| Compound | Space group | System | Functional | Remark | Result | experiment |
|---|---|---|---|---|---|---|
| triclinic Co4AlSi2P | P1 | - | GGA-PBE | - | atomic volume 11.1 Å³/atom | - |
| triclinic Rb4Fe10O17 | P-1 | - | r²SCAN | - | atomic volume 14.0 Å³/atom | - |
| hexagonal LiSr2AgSb2 | P-6m2 | - | r²SCAN+rVV10 | - | atomic volume 27.9 Å³/atom | - |
| hexagonal WReC | P6_3/mmc | no spin | r²SCAN | - | ρ_calc 17.75 g/cm^3; atomisation energy per atom 7.67 eV/atom; total density of states (TDOS) at EF 0.52 per eV per atom | - |
| trigonal Ti5Se8 | P-3m1 | - | GGA-PBEsol | - | largest atom-resolved magnetic moment 0.28 μB; magnetisation μ0M 0.03 T; Fermi-level spin polarization magnitude 24 %; lowest energy among non-FM spin configurations, referenced to FM 10 meV per magnetic atom | - |
| tetragonal Li2WS4 | I-4 | - | DFT-LDA | - | ρ_calc 3.73 g/cm^3 | - |
| rhombohedral BaTiO3 | R3m | - | an independent-particle absorption spectrum (r²SCAN+rVV10, shifted to HSE06's gap) | - | double refraction for 589 nm light 0.070; refractive index at a wavelength of 589 nm 2.31; computed optical absorption edge minus bandgap 0.32 eV | BaTiO3 (phase not stated): refractive index = 2.4 (single crystal, at 589 nm, described as isotropic); BaTiO3 (tetragonal, P4mm): size of the birefringence = 0.055 (single crystal, at 589 nm, 298 K) |
| orthorhombic Ti3Sb | Cmcm | - | GGA-PBE | - | ρ_calc 6.19 g/cm^3; atomisation energy per atom 5.01 eV/atom; total density of states (TDOS) at EF 1.06 per eV per atom | - |
| cubic MgNiAs | F-43m | - | GGA-PBEsol | - | ρ_calc 5.601 g/cm^3; average nearest-neighbor distance ⟨dNN⟩ 2.477 angstrom; lattice constant a 5.721 angstrom; ⟨d⟩ from the As site to its 4 NNs 2.477 angstrom | - |
| xenotime-type EuAsO4 | - | - | r²SCAN+rVV10 | - | ρ_calc 5.91 g/cm^3; energy relative to competing phases 26 meV per atom; atomisation energy per atom 5.16 eV/atom | - |
| orthorhombic KCuZrS3 | Cmcm | - | r²SCAN+rVV10 | - | computed band-gap energy 0.82 eV | band gap = 1.4 eV (powder, diffuse reflectance) |
| B20 PtAl | P213 | - | GGA-PBEsol | - | VRH Poisson's ratio 0.324; vL (polycrystal) 4.939 km/s; transverse acoustic velocity vT in polycrystalline form 2.518 km/s; Debye characteristic temperature from elastic data 345.1 K | - |
| SnSe doped to 10^19.05 cm⁻³ with potassium and grown at 350 °C with the anion chemical potential a fraction 1 of the way from the anion-poor to the anion-rich limit | - | - | VASP (PBEsol with hybrid band edges) | in holes, at the solubility limit | base-10 logarithm of the doping limit per cm³ 18.72 | - |
| CaRh2 | Fd-3m | - | r²SCAN+rVV10 | - | ρ_calc 7.83 g/cm^3; atomisation energy per atom 5.04 eV/atom; total density of states (TDOS) at EF 1.124 per eV per atom | - |
| hexagonal ThIrAl | P-62m | - | anisotropic Eliashberg theory in r²SCAN | - | Tc (anisotropic Eliashberg, r2SCAN) 0.3 K | - |
| Ba3SrO4 | Pm-3m | - | G0W0 from r²SCAN | - | lowest direct r2SCAN+G0W0 bandgap 4.05 eV; r2SCAN-based G0W0 direct–fundamental gap difference 0.00 eV | - |